Zr2Ta2Pt (I4/mmm) | DFT-LDA | ΔE_f -0.4 eV/atom
Ti2VPd intermetallic (P4/mmm, #123) | r2SCAN meta-GGA | ΔE_f -0.3 eV/atom
Fe5Co6Al intermetallic (Immm, #71) | PET-OMat-S (machine-learned potential) | ΔE_f -0.2 eV/atom
Zr5Zn3 (I4/mcm) | r2SCAN meta-GGA | ΔE_f -0.2 eV/atom
BiSI (P3m1, #156) | r2SCAN+rVV10 | ΔE_f -0.5 eV/atom; vs observed: BiSI (Pnma): formation enthalpy -121.2 kJ/mol (powder, 298 K, EMF with an ionic-liquid electrolyte)
CoRh3Al10 intermetallic (P63/mmc, #194) | r2SCAN meta-GGA | ΔE_f -0.7 eV/atom
C20H20N6O8Zn (P-1, #2) | r2SCAN+rVV10 | ΔE_f -0.4 eV/atom
1T-VCl2 | revPBE+D3 | ΔE_f -1.2 eV/atom; vs observed: formation enthalpy -452 kJ/mol
barium gold silicide (BaAu3Si) (Pm-3m, #221) | HSE06 hybrid DFT (remark: doubtful: it includes the strain energy of another functional's geometry) | ΔE_f -0.5 eV/atom
Rh2SbTe (P-6m2, #187) | r2SCAN meta-GGA | ΔE_f -0.4 eV/atom
potassium gold sulfide (KAuS2) (P4/mbm, #127) | HSE06 hybrid DFT | ΔE_f -0.6 eV/atom
ordered Ga0.75Al0.25As0.5Sb0.5 (P3m1, #156) | HSE06 hybrid DFT (remark: doubtful: it includes the strain energy of another functional's geometry) | ΔE_f -0.4 eV/atom
LaCuIn6 intermetallic (P4/mmm, #123) | r2SCAN meta-GGA | ΔE_f -0.3 eV/atom
AlCd2NO2 (Cmc21, #36) | r2SCAN+D3(BJ) | ΔE_f -1.4 eV/atom
Ti5ZnSn2 intermetallic (I4/mmm, #139) | GGA-PBEsol | ΔE_f -0.2 eV/atom
rhodium sulfide (Rh3S4) (Fd-3m, #227) | r2SCAN meta-GGA | ΔE_f -0.5 eV/atom; vs observed: Rh3S4 (C2/m): formation enthalpy -357.73 kJ/mol (298 K)
EuKSiS4 (P21, #4) | rev-vdW-DF2 | ΔE_f -1.4 eV/atom
titanium tantalum oxide (TiTaO4) (Pc, #7) | r2SCAN+U | ΔE_f -3.2 eV/atom
CoZn (R-3m) | r2SCAN meta-GGA | ΔE_f 0.0 eV/atom
nickel ruthenium telluride (Ni8RuTe8) (Fm-3m, #225) | r2SCAN meta-GGA | ΔE_f -0.2 eV/atom
orthorhombic SiP (Cmc21) | PET-MAD (a learned potential that was trained on r2SCAN), at its own relaxed structure and not DFT's | ΔE_f -0.2 eV/atom; vs observed: formation enthalpy -61.9 kJ/mol (298 K)
aluminum tungsten oxide (Al2WO6) (P42/mnm, #136) | r2SCAN meta-GGA | ΔE_f -2.9 eV/atom
Ni3RhSe8 (P-3m1) | r2SCAN+rVV10 | ΔE_f -0.4 eV/atom
C26H28CoF2N4O10 (P-1) | r2SCAN+rVV10 | ΔE_f -0.4 eV/atom
Ag5Au2Sn intermetallic (Pbam, #55) | r2SCAN meta-GGA | ΔE_f 0.0 eV/atom
copper mercury aluminum telluride (CuHg2AlTe4) (Pmn21, #31) | r2SCAN meta-GGA | ΔE_f -0.3 eV/atom
B2O3 (Ia-3, #206) | r2SCAN meta-GGA | ΔE_f -2.4 eV/atom; vs observed: B2O3 (phase not stated): formation enthalpy -302 kcal/mol, or -2.619 eV/atom (298 K, crystalline)
Ga2ZnO4 spinel | GGA-PBEsol | ΔE_f -1.9 eV/atom
Ba4Pt9In13 intermetallic (P-6m2, #187) | r2SCAN meta-GGA | ΔE_f -0.8 eV/atom
V4W3Al intermetallic (Pmmm, #47) | r2SCAN meta-GGA | ΔE_f -0.1 eV/atom
ScAgZn2 intermetallic (Fm-3m, #225) | r2SCAN meta-GGA | ΔE_f -0.3 eV/atom
rubidium sodium iridium oxide (Rb2Na2IrO4) (P21/c, #14) | r2SCAN meta-GGA | ΔE_f -1.4 eV/atom